1. Ca2Ti6O11N2 (Cm, #8): HSE06 calculated E_g (direct) 3.73 eV, bandgap calculated with spin–orbit coupling (SOC) 3.69 eV
2. TlUTe2Br (P21/m): r2SCAN+rVV10 calculated E_g (direct) 0.25 eV, bandgap calculated with spin–orbit coupling (SOC) 0.00 eV
3. Cs3Cu2HgF9 (P-3m1, #164): HSE06 calculated E_g (direct) 3.05 eV
4. NaLiZnS2 (P3m1, #156): HSE06 calculated E_g (direct) 3.07 eV, bandgap calculated with spin–orbit coupling (SOC) 3.05 eV; vs measured: NaLiZnS2 (alloy, P-3m1): band gap = 3.41 eV (UV-Vis transmission)
5. BaSrCu3AmO6 (P4mm, #99): HSE06 calculated E_g (direct) 2.05 eV
6. Hf2TiNb3O9N3 (P21): HSE06 calculated E_g (direct) 3.48 eV, bandgap calculated with spin–orbit coupling (SOC) 3.47 eV, volumetric mass density 7.03 g/cm3, energy relative to competing phases 78 meV/atom
7. Ag2Al2SeS3 (C2, #5): HSE06 calculated E_g (direct) 2.95 eV
8. BaBSe3 (P2_1/c, #14): HSE06 calculated E_g (direct) 2.19 eV, bandgap calculated with spin–orbit coupling (SOC) 2.10 eV
9. Cs3Tl3HgBr8 (R-3m, #166): r2SCAN+rVV10 calculated E_g (direct) 2.71 eV, bandgap calculated with spin–orbit coupling (SOC) 2.37 eV
10. Na2Pb(SeO4)2 (R-3m): HSE06 calculated E_g (direct) 5.67 eV, bandgap calculated with spin–orbit coupling (SOC) 4.74 eV, calculated spin-orbit-corrected direct band-gap energy 5.32 eV
11. 3R-LaCuO2: PBE0 calculated E_g (direct) 4.69 eV
12. Li2BeSiO4 (I-4, #82): HSE06 calculated E_g (direct) 8.53 eV
13. Cu2CdGeTeSe3 (Cm): r2SCAN+rVV10 calculated E_g (direct) 0.14 eV, bandgap calculated with spin–orbit coupling (SOC) 0.07 eV
14. Bi2Se3 (C2/m, #12): GW (G₀W₀@r2SCAN) calculated E_g (direct) 0.93 eV, quasiparticle renormalization factor Z at the VBM 0.74, quasiparticle weight at the conduction band minimum 0.78, bandgap calculated with spin–orbit coupling (SOC) 0.66 eV, calculated spin-orbit-corrected direct band-gap energy 0.69 eV; vs measured: Bi2Se3 (tetradymite type, R-3m): band gap = 0.28 eV; Bi2Se3 (tetradymite, R-3m): band gap = 0.27 eV (298 K)
15. ordered Zr0.5Ti0.5F3 (R-3m, #166): HSE06 calculated E_g (direct) 1.92 eV
16. ZnTe (P-3m1): HSE06 calculated E_g (direct) 1.75 eV, bandgap calculated with spin–orbit coupling (SOC) 1.43 eV, calculated spin-orbit-corrected direct band-gap energy 1.43 eV; vs measured: ZnTe (F-43m): band gap = 2.39 eV (2 K); ZnTe (sphalerite, F-43m): band gap = 2.25 eV (at Γ)
17. Zn3TeSe2 (Cc, #9): HSE06 calculated E_g (direct) 2.13 eV, volumetric mass density 5.33 g/cm3, energy relative to competing phases 15 meV/atom
18. CdPu2O8 (C2/m, #12): HSE06 calculated E_g (direct) 2.51 eV
19. RbMn2Br6 (C2/m, #12): HSE06 calculated E_g (direct) 0.74 eV
20. V(BF4)2 (C2/m, #12): r2SCAN+U+rVV10 calculated E_g (direct) 3.80 eV
21. C12H24N2O6S2V (P1, #1): HSE06 calculated E_g (direct) 4.15 eV
22. In2Se3 (Cc, #9): HSE06 calculated E_g (direct) 1.48 eV; vs measured: In2Se3 (phase not stated): smallest direct gap = 1.42 eV (direct)
23. RhVO4 (Cmcm): HSE06 calculated E_g (direct) 2.36 eV, bandgap calculated with spin–orbit coupling (SOC) 2.13 eV
24. Ba2O(SO4) (C2/m, #12): HSE06 calculated E_g (direct) 4.98 eV, bandgap calculated with spin–orbit coupling (SOC) 4.95 eV